Q: What does r2SCAN+rVV10 give for hexagonal rubidium manganese bromide (P6$_3$/mmc, #194)?
A: The V/N is 30.2 Å³ per atom.
When it is measured, the volume is 31.55 Å³/atom (diffraction).

Task: estimate the r2SCAN+rVV10 result for rhombohedral YBr$_3$Cl$_6$ (R$\bar{3}$, #148).
Answer: formation energy per atom -1.07 eV atom⁻¹

Task: estimate the r²SCAN result for orthorhombic bismuth(III) oxide (Cmc2$_1$, #36).
Answer: V/N 16.5 Å³ per atom
In experiments on Bi2O3 (P-421c), the volume is 16.88 Å³/atom (diffraction).

Q: What does r²SCAN give for trigonal zirconium copper arsenide ZrCu$_2$As$_2$ (P$\bar{3}$m1, #164)?
A: The V/N is 17.1 Å³ per atom.

Q: What does r²SCAN give for ZnPaSbO6 (P312)?
A: The volumetric mass density is 7.60 g/cc, the decomposition energy (negative if stable) is 24 meV per atom and the cohesion energy is 5.51 eV atom⁻¹.

Q: What does anisotropic Eliashberg theory in PBEsol give for tetragonal intermetallic La$_5$ThIn$_2$ (I4/mmm, #139)?
A: The superconducting transition temperature from anisotropic Eliashberg theory is 9.8 K.

Task: estimate the r²SCAN result for hexagonal scandium gold silicide ScAuSi (P$\bar{6}$m2, #187).
Answer: volumetric mass density 8.46 g/cc, decomposition energy (negative if stable) -57 meV per atom, cohesion energy 4.83 eV atom⁻¹ and DOS at the Fermi level 0.12 per eV per atom

Task: estimate the r²SCAN result for cubic intermetallic Ru$_3$Al (Fm$\bar{3}$m, #225) (on the lattice of Cu3Al).
Answer: electronic DOS in a window of about ±0.2 eV centered on the Fermi energy 0.654 states/eV per atom, average electron speed at the Fermi level 3.038 10⁵ m/s, spin polarization near E$_F$ -14.89 % and largest single-site spin moment (m$_{max}$) 0.943 μB

Task: estimate the r²SCAN result for half-Heusler ScRhTe.
Answer: conduction-band density of states effective mass 2.12 m_e, lightest principal electron mass 0.53 m_e, largest principal value of the conduction-band effective mass tensor 0.53 m_e, vertical energy gap from the conduction band edge to the next band up 0.52 eV, m*$_{DOS}$,h 0.97 m_e and hole effective mass in the lightest direction 0.31 m_e

Task: estimate the GGA-PBE result for a (100)-oriented surface of orthorhombic Ga$_2$AlAsSb$_2$ (Imm2, #44) (8.6 Å film).
Answer: calculated electronic band gap 0.49 eV

Task: estimate the SevenNet-l3i5 (machine-learned potential) result for Cu2RhPt (I4/mmm) (remark: doubtful: it relaxed to a cell whose proportions differ from the given one's by over 8%).
Answer: V/N 13.5 Å³ per atom

Q: What does r²SCAN give for trigonal strontium manganese antimonide SrMn$_2$Sb$_2$ (P$\bar{3}$m1, #164)?
A: The volumetric mass density is 5.18 g/cc and the cohesion energy is 3.35 eV atom⁻¹.